Simulation summary

Q: What does BEEF-vdW give for rhombohedral GeP (No. 166) (remark: doubtful: so small a gap may close between the k-points)?
A: The calculated VBM–CBM gap is 0.1 eV.
As measured, GeP (C2/m) has a band gap of 0.9 eV.

Q: What does OFR2 give for monoclinic Ca₂O₂BrCl₂ (No. 12)?
A: The calculated VBM–CBM gap is 0.0 eV.

Q: What does HSE give for AgPSe (Pnma)?
A: The calculated VBM–CBM gap is 0.0 eV.

Task: estimate the HSE result for CsLiMoO4 (P63).
Answer: calculated VBM–CBM gap 6.1 eV
Experiment gives CsLiMoO4 (F-43m) an optical gap of 4.2 eV (single crystal, optical absorption edge).

Q: What does HSE give for LiGdYbS3 (C2/m)?
A: The calculated VBM–CBM gap is 0.6 eV.

Q: What does r²SCAN give for hexagonal NbCrPt₅ (No. 191)?
A: The calculated VBM–CBM gap is 0.0 eV.

Task: estimate the optB86b-vdW result for Mg2RhAl3 (P63/mmc).
Answer: calculated VBM–CBM gap 0.0 eV

Task: estimate the HSE result for rhombohedral KInBr₃ (No. 148).
Answer: calculated VBM–CBM gap 2.2 eV